Calculated properties

According to HSE06, Li3CuAl2O6 (space group No. 12) has a calculated minimum vertical gap between the valence and conduction bands of 3.06 eV.
At the HSE06 level, Si8O17 (space group Pmm2) shows a calculated minimum vertical gap between the valence and conduction bands of 3.20 eV.
According to r2SCAN+rVV10, C8H7BrClNO (space group No. 14) has a calculated minimum vertical gap between the valence and conduction bands of 3.69 eV.
At the HSE06 level, In2TiF6 (space group No. 164) shows a calculated minimum vertical gap between the valence and conduction bands of 3.55 eV and a calculated energy gap including spin-orbit interaction of 3.54 eV.
At the HSE06 level, K3Ca2US6 (space group No. 12) shows a calculated minimum vertical gap between the valence and conduction bands of 3.02 eV.
According to HSE06, Rb2NaGaBi2 (space group Ibam) has a calculated minimum vertical gap between the valence and conduction bands of 0.71 eV, a calculated energy gap including spin-orbit interaction of 0.15 eV and a calculated lowest direct energy gap with spin–orbit effects of 0.15 eV.
According to MS2, K4Nb2S11 (space group No. 29) has a calculated minimum vertical gap between the valence and conduction bands of 1.69 eV.
At the HSE06 level, Ag2BiF6 (space group No. 12) shows a calculated minimum vertical gap between the valence and conduction bands of 0.81 eV and a calculated energy gap including spin-orbit interaction of 0.80 eV.
According to HSE06, SnCl4·3H2O (space group No. 14) has a calculated minimum vertical gap between the valence and conduction bands of 4.87 eV, a calculated energy gap including spin-orbit interaction of 4.86 eV and a calculated lowest direct energy gap with spin–orbit effects of 4.86 eV.
According to HSE06, Na2AgCeBr8 (space group No. 2) has a calculated minimum vertical gap between the valence and conduction bands of 1.25 eV.
At the HSE06 level, Mg2VWO6 (space group No. 1) shows a calculated minimum vertical gap between the valence and conduction bands of 1.27 eV.
At the r²SCAN level, In4GeSb2Te (space group No. 121) shows a calculated minimum vertical gap between the valence and conduction bands of 0.07 eV.
At the r2SCAN+rVV10 level, Rb3NbSe4 (space group No. 217) shows a calculated minimum vertical gap between the valence and conduction bands of 2.09 eV.
At the HSE06 level, BaFe(AsO4)2 (space group C2/m) shows a calculated minimum vertical gap between the valence and conduction bands of 1.73 eV.
At the r²SCAN level, Ba2SrWO6 (space group I4/m) shows a calculated minimum vertical gap between the valence and conduction bands of 3.46 eV and a calculated energy gap including spin-orbit interaction of 3.37 eV.
At the HSE06 level, C4H4Li2O6 (space group C2221) shows a calculated minimum vertical gap between the valence and conduction bands of 6.28 eV and a calculated energy gap including spin-orbit interaction of 6.24 eV.
At the r²SCAN level, K2TiSi3O9 (space group P63/m) shows a calculated minimum vertical gap between the valence and conduction bands of 3.84 eV.
According to GW (G₀W₀@r2SCAN), Suzuki-type Na6CdCl8 has a calculated minimum vertical gap between the valence and conduction bands of 7.29 eV, a QP renormalization factor Z_VBM of 0.81, a quasiparticle weight at the conduction band minimum of 0.86, a calculated energy gap including spin-orbit interaction of 7.29 eV and a calculated lowest direct energy gap with spin–orbit effects of 7.29 eV.
According to HSE06, Ba4InTe5 (space group No. 79) has a calculated minimum vertical gap between the valence and conduction bands of 0.58 eV and a calculated energy gap including spin-orbit interaction of 0.41 eV.
According to HSE06, Cs2SiS3 (space group No. 12) has a calculated minimum vertical gap between the valence and conduction bands of 4.11 eV and a calculated energy gap including spin-orbit interaction of 4.07 eV.
According to HSE06, C3H8N2O (space group No. 14) has a calculated minimum vertical gap between the valence and conduction bands of 6.53 eV and a calculated energy gap including spin-orbit interaction of 6.49 eV.
According to HSE06, C18H17BrOTi (space group P-1) has a calculated minimum vertical gap between the valence and conduction bands of 3.44 eV and a calculated energy gap including spin-orbit interaction of 3.40 eV.
At the HSE06 level, YInSe2 (space group No. 166) shows a calculated minimum vertical gap between the valence and conduction bands of 2.06 eV.
According to HSE06, Ga2SbSe4 (space group No. 126) has a calculated minimum vertical gap between the valence and conduction bands of 2.48 eV, a calculated energy gap including spin-orbit interaction of 2.34 eV and a calculated lowest direct energy gap with spin–orbit effects of 2.42 eV.
As measured, SrP2 (P21/c) has a smallest direct gap of 1.5 eV (UV-vis spectroscopy) and a band gap of 1.3 eV (UV-vis spectroscopy). According to GW (G₀W₀@r2SCAN), SrP2 (space group No. 14) has a calculated minimum vertical gap between the valence and conduction bands of 2.00 eV, a QP renormalization factor Z_VBM of 0.75, a quasiparticle weight at the conduction band minimum of 0.78, a calculated energy gap including spin-orbit interaction of 1.73 eV and a calculated lowest direct energy gap with spin–orbit effects of 2.00 eV.
At the HSE06+D3 level, ZnSiSb2 (space group No. 122) shows a calculated minimum vertical gap between the valence and conduction bands of 1.40 eV, a crystal density of 5.32 g/cm3 and a formation energy ΔEcp relative to the most competing phases of 59 meV per atom.
At the r2SCAN+U level, vanadium(III) phosphate (space group No. 186) shows a calculated minimum vertical gap between the valence and conduction bands of 2.20 eV.
When Y2Cl3 (C2/m) is measured, the optical gap is 1.14 eV (at room temperature, from optical reflectance, on a pressed powder). According to HSE06, Y2Cl3 (space group C2/m) has a calculated minimum vertical gap between the valence and conduction bands of 1.32 eV and a calculated energy gap including spin-orbit interaction of 1.24 eV.
At the HSE06 level, MgGa2TeS6 (space group No. 15) shows a calculated minimum vertical gap between the valence and conduction bands of 2.37 eV, a calculated energy gap including spin-orbit interaction of 2.23 eV and a calculated lowest direct energy gap with spin–orbit effects of 2.30 eV.
At the r2SCAN+U level, SnVSbO6 (space group No. 163) shows a calculated minimum vertical gap between the valence and conduction bands of 0.91 eV and a calculated energy gap including spin-orbit interaction of 0.92 eV.
At the HSE06 level, YPaGe2O8 (space group No. 119) shows a calculated minimum vertical gap between the valence and conduction bands of 5.01 eV, a calculated energy gap including spin-orbit interaction of 4.68 eV and a calculated lowest direct energy gap with spin–orbit effects of 4.74 eV.
According to r²SCAN, Ra4CaCu2O6(CO3) (space group No. 38) has a calculated minimum vertical gap between the valence and conduction bands of 0.68 eV and a calculated energy gap including spin-orbit interaction of 0.43 eV.